Calculated properties

At the r2SCAN+rVV10 level, Rb2Te2 (Pbam, orthorhombic) shows a cell volume per atom of 39 A^3/atom. According to r2SCAN, a randomly substituted solid solution of Ca0.65Sr0.35MoO4 (I4_1/a, tetragonal) has a cell volume per atom of 14 A^3/atom. At the r2SCAN level, As2Te2S (R-3m, rhombohedral) shows a cell volume per atom of 27 A^3/atom. At the PET-OMat-S (machine-learned potential) level, Ti2CrCoPt2Al2 (P-4m2, tetragonal) shows a cell volume per atom of 14 A^3/atom. At the HSE06+D3 level, LuHAt2 (P6_3/mmc, hexagonal) (at 2 GPa) shows a cell volume per atom of 26 A^3/atom. At the r2SCAN level, KInCl3 (R3, rhombohedral) (+1% biaxial strain in the (0001) plane) shows a cell volume per atom of 32 A^3/atom. At the r2SCAN level, CsBaPO4 (Pnma, orthorhombic) shows a cell volume per atom of 17 A^3/atom. At the r2SCAN+rVV10 level, C14H18N2O5 (P-1) shows a cell volume per atom of 8 A^3/atom. According to r2SCAN, cation-ordered orthorhombic ZnTiN2 has a cell volume per atom of 12 A^3/atom. According to PBEsol, Mo (P6/mmm) has a cell volume per atom of 16 A^3/atom. As measured, Mo (Im-3m) has a volume of 15.57 Å³/atom (diffraction). At the r2SCAN level, NbNi8 (I4/mmm, tetragonal) shows a cell volume per atom of 11 A^3/atom. According to r2SCAN, Mg2LaRh (Cmcm, orthorhombic) (remark: doubtful: it relaxed to a cell whose proportions differ from the given one's by over 8%) has a cell volume per atom of 23 A^3/atom. According to PBEsol, Ga2AlSb3 (Cm) has a cell volume per atom of 29 A^3/atom. According to r2SCAN+rVV10, C8H24Cl4N2Pb (Cmc2_1, orthorhombic) has a cell volume per atom of 11 A^3/atom. In the lab, C8H24Cl4N2Pb (Cmc21) shows a volume of 11.22 Å³/atom (293 K, diffraction). According to HSE06, LaAu2Al (R-3m, rhombohedral) has a cell volume per atom of 23 A^3/atom. According to r2SCAN+rVV10, α-S has a cell volume per atom of 25 A^3/atom. In experiments on it, the volume is 25.32 Å³/atom (diffraction).